* zircon-type cerium(III) vanadate: revPBE isotropic modulus of rigidity 37.6 GPa, isotropic modulus of elasticity E 98.1 GPa, isotropic Poisson's ratio 0.304, elastic stiffness c11 148 GPa, elastic stiffness c12 14.8 GPa, elastic stiffness c13 54.8 GPa
* antifluorite Mg2Ge in Fm-3m: r²SCAN+rVV10 isotropic modulus of rigidity 50.2 GPa, isotropic modulus of elasticity E 116 GPa, isotropic Poisson's ratio 0.158, elastic stiffness c11 126 GPa, elastic stiffness c12 22.3 GPa, elastic stiffness c13 22.3 GPa; vs expt.: shear modulus 46.8 GPa (Voigt average from measured stiffnesses), C11 117.9 GPa (sound velocities), C12 23 GPa (single crystal, 298 K, adiabatic)
* cubic indium monophosphide in F-43m: r²SCAN+rVV10 isotropic modulus of rigidity 33.9 GPa, isotropic modulus of elasticity E 87.7 GPa, isotropic Poisson's ratio 0.293, elastic stiffness c11 99.7 GPa, elastic stiffness c12 56.2 GPa, elastic stiffness c13 56.2 GPa; vs expt.: shear modulus 34.3 GPa (isotropic average of measured elastic constants), Young's modulus 89 GPa, Poisson's ratio 0.37 (zincblende, single crystal, 300 K, stress and strain within (111) plane, derived from measured elastic constants, ultrasound velocity), C11 102.2 GPa (zinc-blende, single crystal, 298 K, average of three measurements, ultrasound velocity), C12 56.1 GPa (zincblende, 300 K)
* CsCl-type thallous bromide: RPBE isotropic modulus of rigidity 3.72 GPa, isotropic modulus of elasticity E 10.2 GPa, isotropic Poisson's ratio 0.369, elastic stiffness c11 28.3 GPa, elastic stiffness c12 5.2 GPa, elastic stiffness c13 5.2 GPa; vs expt.: shear modulus 8.96 GPa (CsCl type, single crystal, 298 K, Hill average of single-crystal constants, ultrasonic pulse), Young's modulus 23 GPa, Poisson's ratio 0.324 (CsCl type, single crystal, 293 K, Hill average of single-crystal constants, ultrasonic pulse), C11 37.6 GPa (cubic, single crystal, 298 K), C12 15 GPa (CsCl type)